DFT results

r2SCAN gives Sb_Ge (site 5 of 5) in GeC in P3m1 (20% Sb-doped) an a-axis lattice constant of 3.272 Å, a c of 15.11 Å, an average distance from the dopant site to its 4 nearest neighbors of 2.439 Å and a relative variation of the volume per atom of 17.47 %.
r2SCAN+rVV10 gives ordered Sn₀.₅Si₀.₅C₃ in Amm2 (uniaxially strained by -2% along [010]) an a-axis lattice constant of 2.528 Å, a lattice constant b of 7.165 Å, a crystal density of 2.934 g/cm³, an average nearest-neighbor distance ⟨d_NN⟩ of 1.541 Å, a distance from tin to the closest atom in its first coordination shell of 2.212 Å and a maximum distance from Sn to its first-shell neighbors of 2.212 Å.
HSE06+D3 predicts that Ba₂ZnV₂O₈ (barium zinc vanadium oxide) in P2₁/c has an a-axis lattice constant of 7.818 Å, a lattice constant b of 16.019 Å, a c of 6.120 Å and a crystallographic angle β of 90.43 °.
Measurements on LuNiC2 (Amm2) find a = 3.447, b = 4.473, c = 5.979 Å (orthorhombic CeNiC2-type, Amm2 setting, powder XRD, on the paper's own axes). vdW-DF2 predicts that LuNiC₂ (lutetium nickel carbide) in Amm2 has an a-axis lattice constant of 3.572 Å, a lattice constant b of 4.546 Å and a c of 6.137 Å.
r2SCAN gives CsPtF₆ (cesium platinum fluoride) in R3̄m an a-axis lattice constant of 7.964 Å, a c of 7.900 Å, a crystal density of 5.074 g/cm³, an average nearest-neighbor distance ⟨d_NN⟩ of 2.053 Å, a distance from cesium to the closest atom in its first coordination shell of 3.060 Å and a maximum distance from Cs to its first-shell neighbors of 3.221 Å.
PBEsol predicts that Nb2C in Pnma has an a-axis lattice constant of 10.87 Å, a lattice constant b of 3.073 Å and a c of 4.948 Å.
When LaCN2Cl (P21/m) is measured, a = 5.33, b = 4.03, c = 7.545 Å (single crystal, 293 K, single-crystal X-ray diffraction, on the paper's own axes). PBEsol predicts that LaCN₂Cl in P2₁/m (biaxially strained by -3.6% in the (001) plane) has an a-axis lattice constant of 5.117 Å, a lattice constant b of 3.841 Å, a c of 7.723 Å, a crystal density of 4.773 g/cm³, an average nearest-neighbor distance ⟨d_NN⟩ of 1.823 Å and a distance from chlorine to the closest atom in its first coordination shell of 2.996 Å.
r2SCAN predicts that NbRu2Ni in P4/mmm has an a-axis lattice constant of 3.838 Å, a c of 3.723 Å, a crystal density of 10.71 g/cm³, an average nearest-neighbor distance ⟨d_NN⟩ of 2.674 Å, a distance from ruthenium to the closest atom in its first coordination shell of 2.674 Å and a maximum distance from Ru to its first-shell neighbors of 2.714 Å.
Measurements on unstrained TiTe2 (CdI2 type, P-3m1) find a = 3.764 Å (X-ray diffraction). Measurements on unstrained TiTe2 (P-3m1) find a density of 6.28 g/cm³. r2SCAN+D3(BJ) predicts that 1T-TiTe2 in P-3m1 (+1% uniaxial strain along [1-100]) has an a-axis lattice constant of 3.807 Å, a c of 6.520 Å, a crystal density of 6.188 g/cm³, an average nearest-neighbor distance ⟨d_NN⟩ of 2.761 Å, a distance from tellurium to the closest atom in its first coordination shell of 2.761 Å and a maximum distance from Te to its first-shell neighbors of 2.769 Å.
Experiment gives Cs2CdGe3Se8 (P212121) a = 7.705, b = 12.682, c = 17.821 Å (293 K, diffraction, on the paper's own axes). PBE predicts that Cs₂CdGe₃Se₈ in P2₁2₁2₁ has an a-axis lattice constant of 7.891 Å, a lattice constant b of 13.866 Å and a c of 18.115 Å.
Measurements on SbSeI (Pnma) find a = 8.708, b = 4.131, c = 10.422 Å (on the paper's own axes). optB86b-vdW gives SbSeI in Pnma an a-axis lattice constant of 8.725 Å, a lattice constant b of 4.138 Å and a c of 10.532 Å.
r2SCAN predicts that V₅Al₄ intermetallic in I4/mmm (biaxially strained by +0.5% in the (110) plane) has an a-axis lattice constant of 8.676 Å, a c of 3.393 Å, a crystal density of 4.716 g/cm³, an average nearest-neighbor distance ⟨d_NN⟩ of 2.597 Å, a distance from vanadium to the closest atom in its first coordination shell of 2.567 Å and a maximum distance from V to its first-shell neighbors of 2.974 Å.
r2SCAN gives GaAl₂As₂Sb in I4̄m2 an a-axis lattice constant of 4.132 Å, a c of 17.55 Å, a crystal density of 4.382 g/cm³ and an average nearest-neighbor distance ⟨d_NN⟩ of 2.508 Å.
r2SCAN predicts that GaBSi₄P₂ in I4̄ has an a-axis lattice constant of 5.186 Å, a c of 10.38 Å, a crystal density of 3.030 g/cm³ and an average nearest-neighbor distance ⟨d_NN⟩ of 2.149 Å.
Experimentally, PtFe (P4/mmm) has a = 2.722, c = 3.7 Å (diffraction). Experimentally, PtFe (tetraferroplatinum, tetragonal, P4/mmm) has a density of 15.16 g/cm³. PBEsol predicts that L10 PtFe in P4/mmm (remark: not the ground state) has an a-axis lattice constant of 2.700 Å, a c of 3.653 Å, a crystal density of 15.65 g/cm³ and an average nearest-neighbor distance ⟨d_NN⟩ of 2.642 Å.
r2SCAN gives Sn_Sb (next to 3 Al and 1 Ga) in Ga₃Al₅As₆Sb₂ in Cm (1-in-6 replacement) an a-axis lattice constant of 7.079 Å, a lattice constant b of 4.090 Å, a c of 27.05 Å, an average distance from the dopant site to its 4 nearest neighbors of 2.595 Å and a relative variation of the volume per atom of -0.053 %.